First-principles data

Within DFT (r2SCAN), Mg4MnSe5 (Cm) is found to have a molecular-field ordering temperature of 135 K, a Weiss constant θ of -136 K, a bandwidth of spin-wave excitations of 14 meV and a max. magnon speed of 8.9 km s⁻¹.
Cu2AgVTe4 (P-42m) was studied in DFT-PBEsol, where its formation energy from the elements equals -0.2 eV per atom.
Within r2SCAN+rVV10, LaAuS2 (Pc) is found to have an elastic modulus c44 of 5.5 GPa, an elastic modulus c55 of 16.7 GPa, an elastic modulus c66 of 5.5 GPa, an elastic modulus c15 of -3.8 GPa, an elastic modulus c25 of -4.7 GPa and an elastic modulus c35 of -4.6 GPa.
Within DFT (r2SCAN), Na2GeTeO6 (P-31c) is found to have a F_vib(50 K) of 71 meV/atom, a F_vib(100 K) of 70 meV/atom, a F_vib(200 K) of 63 meV/atom, a F_vib(298 K) of 48 meV/atom, a F_vib(600 K) of -32 meV/atom and a F_vib(1000 K) of -193 meV/atom.
MnCoNi2Ge2 (P3m1) was studied in DFT (r2SCAN), where its largest atom-resolved magnetic moment equals 3.59 Bohr magnetons, its spontaneous magnetization equals 0.00 T, its spin polarization ratio at the Fermi energy (absolute value) equals 0.00 % and its lowest energy among non-FM spin configurations, referenced to FM equals -22 meV per magnetic atom.
MgGeTeO6 (P312) was studied in DFT (r2SCAN), where its B0 equals 138 GPa.
MoCr2Pt9 (P4/mmm) was studied in DFT (r2SCAN), where its modulus of the chromium nuclear quadrupole coupling e²Qq/h equals 2.29 MHz and its highest-frequency Cr NQR line equals 1.15 MHz.
Within DFT (r2SCAN), La2Rh3IrAs4 (P-4m2) is found to have a size of the spin moment per iridium atom with spin-orbit interaction included of 0.14 Bohr magnetons and a total spin moment M_spin with spin–orbit coupling (SOC) of 0.37 μB per formula unit.
Within hybrid DFT (HSE06), C at the O position in calcium dihydrogen pyrophosphate (C2/c) (Wyck. 4e, frac. coords [0, 0.53, 0.25]) (remark: further charges may be stable) is found to have a (−/2−) charge transition level above the VBM of 5.04 eV and a (−/2−) charge transition level below the CBM of 2.66 eV.
ScZr4Cu (P4/mmm) was studied in DFT (r2SCAN), where its ħω_p equals 2.89 eV, its root mean square (RMS) electron velocity on the Fermi surface equals 2.68 ×10⁵ m/s, its electrical resistivity times electron MFP equals 17.3 ×10⁻¹⁶ Ω m², its lowest free-carrier plasma energy equals 1.69 eV, its ωp,max equals 3.34 eV and its ρλ along the most favorable axis equals 13.0 ×10⁻¹⁶ Ω m².
InW3O9 (P6mm) (no spin) was studied in DFT (r2SCAN), where its formation energy from the elements equals -2.2 eV per atom.
Within DFT (r2SCAN), MoFeNiRh (I-4m2) is found to have a Mo-4d N(EF) per eV per Mo atom of 0.86, a Fe-3d N(EF) per eV per Fe atom of 0.50, a Ni-3d N(EF) per eV per Ni atom of 0.36 and a Rh-4d N(EF) per eV per Rh atom of 0.32.
Within DFT (r2SCAN), La3Pd7P4 (C2/m) is found to have a formation energy from the elements of -1.1 eV per atom.
CsRbAg2HfTe4 (P2) was studied in r2SCAN+rVV10, where its Vzz(Cs) equals -2.54 ×10²¹ V/m², its asymmetry parameter of the electric field gradient at Cs equals 0.37, its modulus of the cesium nuclear quadrupole coupling e²Qq/h equals 0.210 MHz, its highest-frequency Cs NQR line equals 0.044 MHz, its Vzz(Rb) equals -1.80 ×10²¹ V/m² and its asymmetry parameter of the electric field gradient at Rb equals 0.54.
Within DFT (r2SCAN), copper disulphide (Pnnm) is found to have a Vzz(Cu) of -1.42 ×10²¹ V/m², an asymmetry parameter of the electric field gradient at Cu of 0.16, a modulus of the copper nuclear quadrupole coupling e²Qq/h of 7.57 MHz, a highest-frequency Cu NQR line of 3.80 MHz, a Vzz(S) of 18.1 ×10²¹ V/m² and an asymmetry parameter of the electric field gradient at S of 0.16.
K3Np2TiS6 (C2/m) was studied in DFT (r2SCAN), where its calculated min. direct gap equals 0.34 eV and its calculated energy gap including spin-orbit interaction equals 0.00 eV.
Within DFT (r2SCAN), PdAu2Ge4 (P2/m) is found to have a minimum Au–Ge interatomic distance of 2.56 angstrom and a minimum Pd–Ge interatomic distance of 2.60 angstrom.
Li2BaMg2Si2 (R-3m) was studied in r2SCAN + SOC (remark: The undoped crystal's own electrons and holes change the coefficient by 10 μV/K or more up to 10²⁰ per cm³ at 300 K, up to 10²⁰ at 600 K and up to 10²⁰ at 900 K, and the second set's often at heavier doping and lower temperature too. Those values, of which some even have their sign reversed, hang on the overlap, and on giving electrons and holes the same relaxation time. r2SCAN can close a real gap. HSE06 gives these bands no gap), where its intrinsic a-axis thermopower at 300 K equals 13 μV K⁻¹, its intrinsic a-axis thermopower at 600 K equals 12 μV K⁻¹, its intrinsic a-axis thermopower at 900 K equals 10 μV K⁻¹, its undoped c-axis Seebeck coefficient at 300 K equals -87 μV K⁻¹, its undoped c-axis Seebeck coefficient at 600 K equals -111 μV K⁻¹ and its undoped c-axis Seebeck coefficient at 900 K equals -120 μV K⁻¹.
K2ZrTe3O12 (R-3m) was studied in DFT (r2SCAN), where its occupation n_5p per Te atom equals 1.2, its mean energy of the filled tellurium 5p states measured from the valence band edge equals -5.59 eV, its occupation n_2p per O atom equals 5.0 and its mean energy of the filled oxygen 2p states measured from the valence band edge equals -2.22 eV.
Within DFT (r2SCAN), MnFeAl (P63/mmc) is found to have a density of 5.71 g cm⁻³, a formation energy ΔEcp relative to the most competing phases of 68 meV/atom, an E_coh of 3.99 eV per atom and a DOS at the Fermi level of 0.28 per eV per atom.
AcCoRuO6 (P312) was studied in r2SCAN+U, where its size of the spin moment per ruthenium atom with spin-orbit interaction included equals 1.14 Bohr magnetons and its total spin moment M_spin with spin–orbit coupling (SOC) equals 1.99 μB per formula unit.
Within r2SCAN with HSE06 band edges, a Nb monovacancy in Ba2TmNbO6 (Fm-3m) is found to have a zero-phonon energy for hole capture at a centre of charge -2 of 2.34 eV, a Franck-Condon shift dFC for capture of a hole by a center of charge -2 of 1.68 eV, a mean phonon energy Eph for capture of a hole by the -2 charge state of 15 meV and a lower bound to the Huang-Rhys S factor for hole capture at a centre in charge state -2 of 108.4.
Rb5SrNbAs4 (Cc) was studied in r2SCAN+rVV10, where its calculated min. direct gap equals 1.18 eV.
Experimentally, Sr2IrO4 (I41/acd) has a band gap of 0.41 eV (K2NiF4-type layered perovskite, single crystal, 10 K, reflectance spectroscopy with Kramers-Kronig analysis). Sr2IrO4 (I41/acd) was studied in hybrid DFT (HSE06), where its calculated VBM–CBM gap equals 0.9 eV.
Within DFT (r2SCAN), VMoNiIr (Pmmm) is found to have a real part of the dielectric constant at a wavelength of 633 nm of 1.2 and an absorptive part ε2 of the complex permittivity for 633 nm light of 43.
Within r2SCAN with HSE06 band edges, Mg at the Al position in AgZn2AlSe4 (I-42m) (growth conditions giving the lowest defect formation energy) is found to have a formation energy (charge +1, Fermi level at VBM) of 1.30 eV, a formation energy (charge 0, Fermi level at VBM) of 1.26 eV and a formation energy (charge -1, Fermi level at VBM) of 1.41 eV.
Hf6PtBi2 (P-62m) was studied in DFT (r2SCAN), where its reflectivity (450 nm) equals 51 %, its reflectivity (550 nm) equals 53 %, its reflectivity (633 nm) equals 56 % and its reflectivity (650 nm) equals 57 %.
Within OFR2, TiGa7 (Fm-3m) is found to have a density of states N(E) averaged over approximately EF ± 0.2 eV of 0.522 states/eV per atom.
Ca3GaP (Pnma) was studied in r2SCAN+rVV10, where its Vzz(Ga) equals 7.35 ×10²¹ V/m², its asymmetry parameter of the electric field gradient at Ga equals 0.99, its modulus of the gallium nuclear quadrupole coupling e²Qq/h equals 30.4 MHz, its highest-frequency Ga NQR line equals 17.5 MHz, its Vzz(P) equals -1.17 ×10²¹ V/m² and its asymmetry parameter of the electric field gradient at P equals 0.91.
A defect pair of a Ge monovacancy and B at the Ge position in zinc-blende SiGe (F-43m) (ordered mixed crystal) was studied in DFT (r2SCAN) (remark: B_Ge–v_Ge(-1) can rearrange into a lower defect; v_Ge(0) can rearrange into a lower defect), where its pairing energy for (B_{Ge}–V_{Ge})⁻ from B_{Ge}⁻ + V_{Ge}⁰ (> 0 is attractive) equals 0.03 eV.
TlAgHfCl6 (P-31c) was studied in r2SCAN+rVV10 (remark: has imaginary modes; without LO-TO splitting), where its top zone-centre optical mode equals 325 1/cm.
HoMoO4Cl (C2/m) was studied in DFT (r2SCAN), where its occupation n_5d per Ho atom equals 1.2, its mean energy of the filled holmium 5d states measured from the valence band edge equals -3.23 eV, its occupation n_4d per Mo atom equals 3.4, its mean energy of the filled molybdenum 4d states measured from the valence band edge equals -4.66 eV, its occupation n_2p per O atom equals 4.7 and its mean energy of the filled oxygen 2p states measured from the valence band edge equals -2.97 eV.